r2SCAN meta-GGA run on tetragonal ErFe2B2 (#139) finished: K0 = 171 GPa
r²SCAN+rVV10 run on orthorhombic Ca2CoSi (#42) finished: Drude plasma frequency = 2.80 eV, RMS Fermi velocity = 3.23 ×10⁵ m/s, product of resistivity and mean free path = 22.3 ×10⁻¹⁶ Ω m², plasma frequency along the direction where it is lowest = 1.29 eV, maximum plasma frequency = 3.56 eV, resistivity scaling figure of merit ρλ for the best axis = 14.2 ×10⁻¹⁶ Ω m²
r²SCAN, from the optical spectrum run on 1T-ZrTe2 (P-3m1) finished: intraband plasma energy ħω_p = 2.26 eV
HSE06 with spin–orbit coupling run on interface of AlxGa1−xN (x = 0.1875) with AlxGa1−xN (x = 0.75) on a (0001) GaN substrate (remark: this method failed a lab check: barrier for holes) finished: ΔEv (Al0.1875Ga0.8125N relative to Al0.75Ga0.25N) = 0.278 eV
MACE-MPA-0 (machine-learned potential) run on cubic NbCoCuIn(110) slab (#216), film 6.5 angstroms in thickness finished: surface energy γ = 1.4 J/m2
r2SCAN meta-GGA run on LaY3Co (C2/m) (remark: metallic, and in good metals electrons carry most of the heat) finished: B/G = 2.14, speed of sound (longitudinal) = 3.65 km s⁻¹, vt = 1.96 km s⁻¹, average speed of sound = 2.19 km s⁻¹, Debye characteristic temperature = 210 K, κ_min = 0.44 W/mK
PBEsol+DMFT at 600 K with a fixed double counting run on trigonal HfNb3Fe8 (#156), double counting: fixed, bands: pbesol, kelvin: 600 finished: smaller of the magnetic-ion shares of the valence and conduction band edge states in DMFT, taken as 0 when no gap exists or a wide band sets it = 0.00 %
r²SCAN+rVV10 run on orthorhombic SrAg5Te4 (#71) finished: density of states at the Fermi level with spin-orbit coupling = 0.44 per eV per atom
r²SCAN+U run on CaxLa1−xVO3 (x = 0.125) (#62), disordered solid solution finished: volume = 12 Å^3/atom
HSE06 hybrid DFT run on trigonal zinc silicon nitride (ZnSiN2) (#156) finished: computed smallest direct gap = 2.09 eV, density = 4.64 g/cm^3, signed distance to the hull of all other phases (positive above) = 471 meV atom⁻¹
r2SCAN meta-GGA run on Sr4AlNbO8 (P21/c), (001) surface, ending in Sr over O, from the bulk band edges finished: conduction band minimum below the vacuum level = -0.1 eV
r2SCAN meta-GGA run on monoclinic Ca3Hf2TiAs6 (#12) finished: principal EFG component Vzz at the Hf site = -4.98 ×10²¹ V/m², asymmetry parameter of the electric field gradient at Hf = 0.01, Hf quadrupolar coupling constant CQ (absolute value) = 406 MHz, highest pure quadrupole resonance frequency of hafnium = 86.9 MHz, principal EFG component Vzz at the Ti site = -1.26 ×10²¹ V/m², asymmetry parameter of the electric field gradient at Ti = 0.03
r²SCAN+rVV10 run on Ru(0001)/ZrSiO4(100) (zircon type) interface (remark: this method failed a lab check: a work of adhesion's change between two substrates) finished: ideal work of separation = 1.10 J/m2, W_adh (upper limit 2 × metal surface energy) = 1.10 J/m2, contact angle (CA) = 131 deg
r2SCAN meta-GGA run on tetragonal ordered Ba0.75Sr2.25AlO4F (#89) finished: effective mass of electrons = 0.72 m_e
r2SCAN meta-GGA run on tetragonal Ti2NiAl (#139) finished: real relative permittivity (n² − k²) at 633 nm = 3.5, Im(ε) at 633 nm = 18
HSE06 hybrid DFT run on orthorhombic Ca3SnI2 (#71) finished: computed smallest direct gap = 0.71 eV, computed band gap in the presence of spin-orbit coupling = 0.51 eV, computed lowest direct bandgap including spin-orbit interaction = 0.70 eV
DFT (PBEsol) run on MnBiS2Cl (Pnma), (010) surface, 7.7 Å film (remark: not the ground state) finished: surface ionization potential = 5.0 eV
r2SCAN meta-GGA run on hexagonal Ba3Co(CN)3(11-20) slab (#176), N-terminated, with Ba, CN and Ba beneath, from the bulk band edges finished: surface ionization potential = 1.9 eV
a Pourbaix diagram (r²SCAN, with tabulated energies of ions and oxides) run on orthorhombic SrZn2O3 (#71), pH: 7 finished: thermodynamic driving force for aqueous decomposition at pH 7 and a potential of 1.23 V = 0.42 eV per atom, dissolved plus gaseous atom fraction on an O- and H-free basis (pH = 7, E = 1.23 V) = 100 %, PBR based on oxygen-containing solid products (pH 7, 1.23 V) = 0.0
r²SCAN+U run on MgTi2O4 (Imma) finished: nearest-neighbour Ti–O distance = 1.95 Å, nearest-neighbour Mg–O distance = 2.08 Å
r²SCAN+rVV10 run on Ba5OS4 (I4) finished: phonon free energy at 50 K = 25 meV atom⁻¹, phonon free energy at 100 K = 19 meV atom⁻¹, phonon free energy at 200 K = -5 meV atom⁻¹, phonon free energy at 298 K = -41 meV atom⁻¹, phonon free energy at 600 K = -193 meV atom⁻¹, phonon free energy at 1000 K = -455 meV atom⁻¹
r²SCAN+rVV10 run on orthorhombic K2CuAs (#63) finished: energy above the ground-state hull = 0.0 meV atom⁻¹, cohesive energy (E_coh) = 2.70 eV per atom, density = 3.32 g/cm^3
r2SCAN meta-GGA run on tetragonal Ta4N5 (#87) finished: solar-weighted absorptance of an optically thick sample = 36 %, T_vis of a 10 nm film = 20 %, width of the hyperbolic region = 0.81 eV, mean imaginary dielectric constant ε₂ due to interband transitions at wavelengths of 800 to 2500 nm = 10
r2SCAN meta-GGA run on trigonal Ni2GaAl2 (#164) finished: Im ε_inter at ħω = 0.5 eV = 23, Im ε_inter at ħω = 0.75 eV = 16, Im ε_inter at ħω = 1 eV = 12, Im ε_inter at ħω = 1.25 eV = 17, Im ε_inter at ħω = 1.5 eV = 15, Im ε_inter at ħω = 2 eV = 16